Simulation summary

Within LDA, hafnium tungsten vanadium nitride (HfW₂VN₂) (space group P4mm, no. 99) (under 6 GPa pressure) is found to have a volume of 11 Å³ per atom.
lanthanum gold antimonide (La₂Au₇Sb₃) (space group R32, no. 155) (nonmagnetic calculation) was studied in r2SCAN, where its volume equals 23 Å³ per atom.
Within r2SCAN, Na₃TlSiO₄ (space group P1̄, no. 2) is found to have a volume of 14 Å³ per atom.
Within r²SCAN+rVV10, potassium tungsten oxide (K₂WO₄) (space group C2/m, no. 12) is found to have a volume of 18 Å³ per atom. As measured, K2WO4 (C2/m) has a volume of 18.36 Å³/atom (diffraction).
Within r²SCAN+rVV10, magnesium tin iodide (MgSnI₄) (space group P3̄m1, no. 164) is found to have a volume of 37 Å³ per atom.
intermetallic TiFeCoAl (space group P4/nmm, no. 129) was studied in PBEsol, where its volume equals 12 Å³ per atom.
Within r2SCAN, RbNa₂BN₂ (space group Immm, no. 71) is found to have a volume of 16 Å³ per atom.
Within MACE-MPA-0 (machine-learned potential), intermetallic MoPt (space group Pmma, no. 51) is found to have a volume of 15 Å³ per atom.
Within PET-OMAD-S (machine-learned potential), SrAg (space group P4/mmm) is found to have a volume of 28 Å³ per atom. In the lab, SrAg (Pnma) shows a volume of 31.59 Å³/atom (diffraction).
delta-TiH₂ was studied in r2SCAN, where its volume equals 7 Å³ per atom. When TiH2 (Fm-3m) is measured, the volume is 7.25 Å³/atom (diffraction).
Within Stillinger-Weber (force field), ordered ZnS₀.₅Se₀.₅ (space group P4̄m2, no. 115) (under biaxial strain of +3% in the (001) plane) is found to have a volume of 22 Å³ per atom.
lithium calcium iridium nitride (Li₃Ca₄IrN₄) (space group Pmmm, no. 47) was studied in r2SCAN, where its volume equals 16 Å³ per atom.
Within r2SCAN, intermetallic CsPt₃Tl₅ (space group P6/mmm, no. 191) is found to have a volume of 30 Å³ per atom.
Within PBEsol, tungsten technetium phosphide (W₄TcP₅) (space group Amm2, no. 38) is found to have a volume of 14 Å³ per atom.
BCT-ZnO was studied in PBE+D3(BJ), where its volume equals 13 Å³ per atom. When ZnO (P63mc) is measured, the volume is 11.90 Å³/atom (293 K, diffraction).
titanium nitride (TiN) (under biaxial strain of +1% in the (110) plane) was studied in GFN1-xTB (tight binding), where its volume equals 9 Å³ per atom. In the lab, unstrained TiN (Fm-3m) shows a volume of 9.51 Å³/atom (diffraction).
Within r²SCAN+rVV10, Te4O9 (space group R-3) is found to have a volume of 14 Å³ per atom. Measurements on it find a volume of 13.97 Å³/atom (diffraction).
zinc blende BAs was studied in PBE+D4, where its volume equals 14 Å³ per atom. When it is measured, the volume is 13.63 Å³/atom (diffraction).
Within PBEsol, aluminum arsenide (AlAs) is found to have a volume of 23 Å³ per atom. In the lab, it shows a volume of 22.67 Å³/atom (diffraction).
copper gold aluminum telluride (CuAuAl₂Te₄) (space group I4̄2m, no. 121) was studied in r2SCAN, where its volume equals 29 Å³ per atom.
Within r2SCAN, intermetallic V₆FeRh (space group Pm3̄, no. 200) is found to have a volume of 13 Å³ per atom.
perovskite KMgF₃ was studied in r2SCAN, where its volume equals 13 Å³ per atom. Measurements on it find a volume of 12.70 Å³/atom (diffraction).
Cr₂VO₃(OH)₃ (space group P2₁2₁2₁, no. 19) was studied in r²SCAN+U+rVV10, where its volume equals 8 Å³ per atom.
Within r²SCAN+rVV10, RaTeI (space group P2₁/c, no. 14) is found to have a volume of 42 Å³ per atom.